Simulation summary

According to PBEsol, CdHg$_{4}$Se$_{3}$Te$_{2}$ (space group Imm2, orthorhombic) (ε$_{biax}$ = +1.6% in the (001) plane, all other strains zero) (remark: without LO-TO splitting) has a highest phonon wavenumber at q = 0 (without LO–TO splitting) of 157 cm^-1.
According to PET-OMat-S (machine-learned potential), the Sc-Zn-Ga compound Sc$_{3}$Zn$_{2}$Ga (space group P$\bar{3}$m1, trigonal) (ε$_{biax}$ = +1.6% in the (0001) plane, all other strains zero) (remark: without LO-TO splitting) has a highest phonon wavenumber at q = 0 (without LO–TO splitting) of 225 cm^-1.
At the MACE-MPA-0 (machine-learned potential) level, Al$_{2}$CO (space group I$\bar{4}$2d, tetragonal) (remark: without LO-TO splitting) shows a highest phonon wavenumber at q = 0 (without LO–TO splitting) of 815 cm^-1.
According to r2SCAN, α-CdSO₄ (remark: without LO-TO splitting) has a highest phonon wavenumber at q = 0 (without LO–TO splitting) of 1110 cm^-1.
At the PBEsol level, cesium rubidium copper phosphide (Cs$_{3}$RbCu$_{2}$P$_{2}$) (space group Pm, monoclinic) ((100) plane strained biaxially by -2.4%) (remark: without LO-TO splitting) shows a highest phonon wavenumber at q = 0 (without LO–TO splitting) of 349 cm^-1.
According to MACE-MPA-0 (machine-learned potential), CuCd$_{2}$As$_{2}$O$_{8}$ (space group P$\bar{1}$, triclinic) (remark: without LO-TO splitting) has a highest phonon wavenumber at q = 0 (without LO–TO splitting) of 802 cm^-1.
According to SevenNet-l3i5+D3(BJ) (machine-learned potential), Ba2LaRuO6 (space group P-1) (remark: not the ground state; without LO-TO splitting) has a highest phonon wavenumber at q = 0 (without LO–TO splitting) of 706 cm^-1.
According to r2SCAN, Si$_{2}$CN$_{4}$ (space group Aea2, orthorhombic) (uniaxial [100] strain of +2.4%, laterally clamped) (remark: without LO-TO splitting) has a highest phonon wavenumber at q = 0 (without LO–TO splitting) of 2315 cm^-1.
At the HSE06 level, ZrRuIrSi2 (space group I-4m2) (remark: without LO-TO splitting) shows a highest phonon wavenumber at q = 0 (without LO–TO splitting) of 540 cm^-1.
At the r2SCAN level, the Hf-Mo-Pd compound Hf$_{2}$MoPd (space group P4/mmm, tetragonal) (remark: without LO-TO splitting) shows a highest phonon wavenumber at q = 0 (without LO–TO splitting) of 206 cm^-1.
At the r2SCAN level, Sr$_{6}$Bi$_{3}$IBr$_{2}$ (space group C2/m, monoclinic) (ε$_{biax}$ = +4.5% in the (001) plane, all other strains zero) (remark: without LO-TO splitting) shows a highest phonon wavenumber at q = 0 (without LO–TO splitting) of 122 cm^-1.
At the SevenNet-0 (machine-learned potential) level, the Ru-Cu-Al compound RuCuAl (space group Fmmm, orthorhombic) (remark: doubtful: it relaxed to a cell whose proportions differ from the given one's by over 8%; without LO-TO splitting) shows a highest phonon wavenumber at q = 0 (without LO–TO splitting) of 409 cm^-1.
At the PBEsol level, Ta$_{2}$Nb$_{2}$GeSi (space group P4mm, tetragonal) (remark: without LO-TO splitting) shows a highest phonon wavenumber at q = 0 (without LO–TO splitting) of 398 cm^-1.
According to GAM, In$_{3}$AlAs$_{2}$Sb$_{2}$ (space group P3m1, trigonal) (pressurized to 6 GPa) (remark: without LO-TO splitting) has a highest phonon wavenumber at q = 0 (without LO–TO splitting) of 348 cm^-1.
According to MACE-MPA-0 (machine-learned potential), the Cr-Li compound CrLi$_{8}$ (space group I4/mmm, tetragonal) (remark: doubtful: it relaxed to a cell whose proportions differ from the given one's by over 8%; without LO-TO splitting) has a highest phonon wavenumber at q = 0 (without LO–TO splitting) of 303 cm^-1.
At the PET-MAD-S 1.6 (machine-learned potential) level, Sn$_{2}$GeSiAs$_{4}$ (space group I$\bar{4}$2m, tetragonal) (remark: without LO-TO splitting) shows a highest phonon wavenumber at q = 0 (without LO–TO splitting) of 338 cm^-1.
According to PET-MAD-S 1.6 (machine-learned potential), PbZnSSe (space group P6$_{3}$mc, hexagonal) (remark: without LO-TO splitting) has a highest phonon wavenumber at q = 0 (without LO–TO splitting) of 310 cm^-1.
According to LDA, CO2 (space group P42/mnm) (remark: without LO-TO splitting) has a highest phonon wavenumber at q = 0 (without LO–TO splitting) of 2390 cm^-1. Experiment gives CO2 (alpha-CO2 (cubic), Pa-3) a highest zone-centre phonon of 2344 cm⁻¹ (film, 65 K, infrared transmission spectroscopy).
At the SOGGA level, lithium gold germanide (LiAuGe$_{2}$) (space group P$\bar{6}$m2, hexagonal) (remark: without LO-TO splitting) shows a highest phonon wavenumber at q = 0 (without LO–TO splitting) of 402 cm^-1.
At the r2SCAN level, HgZn5S5Se (space group P3m1) (remark: without LO-TO splitting) shows a highest phonon wavenumber at q = 0 (without LO–TO splitting) of 338 cm^-1.
According to r2SCAN, the Ca-Pt-Au-Al compound Ca$_{2}$Pt$_{5}$AuAl$_{4}$ (space group Cmmm, orthorhombic) (uniaxially strained by +0.75% along [001]) (remark: without LO-TO splitting) has a highest phonon wavenumber at q = 0 (without LO–TO splitting) of 415 cm^-1.
According to PBEsol, the Hf-Pd-Ga compound Hf$_{2}$PdGa (space group Fm$\bar{3}$m, cubic) (remark: without LO-TO splitting) has a highest phonon wavenumber at q = 0 (without LO–TO splitting) of 172 cm^-1.
According to r2SCAN, Al$_{4}$N$_{3}$P (space group P3m1, trigonal) (remark: without LO-TO splitting) has a highest phonon wavenumber at q = 0 (without LO–TO splitting) of 780 cm^-1.
According to r2SCAN+rVV10, zinc-blende HgSe (space group F-43m) (remark: without LO-TO splitting) has a highest phonon wavenumber at q = 0 (without LO–TO splitting) of 121 cm^-1. Measurements on it find a highest zone-centre phonon of 133 cm⁻¹ (90 K, Raman scattering).